r²SCAN run on Ba3Zn6Si4TeO20 in C2/m, monoclinic finished: volume per atom = 13.2 Å³/atom
r²SCAN run on MgCu5Au7 in Imm2 finished: mean Mg Bader volume = 6.6 Å3, mean Cu Bader volume = 11.2 Å3, mean Au Bader volume = 20.3 Å3
r²SCAN run on CsSnTeS2 in P1, triclinic finished: Voigt–Reuss–Hill shear modulus = 5.64 GPa, polycrystalline Young's modulus (Hill) = 15.01 GPa, highest Gamma-point phonon wavenumber of the calculated cell = 448.9 1/cm, E_mix (ref. CsSnS3 and CsSnTe3, both P-1) = 44.70 meV atom⁻¹, Voigt-Reuss-Hill Poisson ratio ν_VRH = 0.329, aggregate compressional wave velocity V_P = 2.369 km/s
r2SCAN with HSE06 band edges run on orthorhombic lanthanum gallate, La_i defect, in the growth that favours it most (remark: further charges may be stable) finished: formation energy E_f of the defect with charge +3 for a Fermi level at the top of the valence band = 0.26 eV
r²SCAN run on CrCo7Ga16 in P4/mmm finished: B_0 = 117 GPa
HSE06, on the structure from r2SCAN+U, of the electrons alone, at long wavelengths run on Li5MnF8 in Cmmm, orthorhombic finished: birefringence = 0.048, optical refractive index = 1.429
r2SCAN+U run on high-pressure orthorhombic tungsten dioxide finished: volume per atom = 10.9 Å³/atom [experimental value: WO2 (P21/c): volume 11.09 Å³/atom (diffraction)]
r2SCAN with spin–orbit coupling run on HgIn4P4S in R3m, rhombohedral (remark: The undoped crystal's own electrons and holes change the coefficient by 10 μV/K or more up to 10¹⁸ per cm³ at 900 K, and the second set's often at heavier doping and lower temperature too. Those values hang on the gap, and on giving electrons and holes the same relaxation time. r2SCAN usually makes a gap too narrow. HSE06 gives these bands a gap of 1.16 eV) finished: Seebeck tensor component S_aa at 600 K without doping = -437 μV/K, Seebeck tensor component S_aa at 900 K without doping = -282 μV/K, intrinsic Seebeck coefficient along the c axis at 600 K = -641 μV/K, intrinsic Seebeck coefficient along the c axis at 900 K = -423 μV/K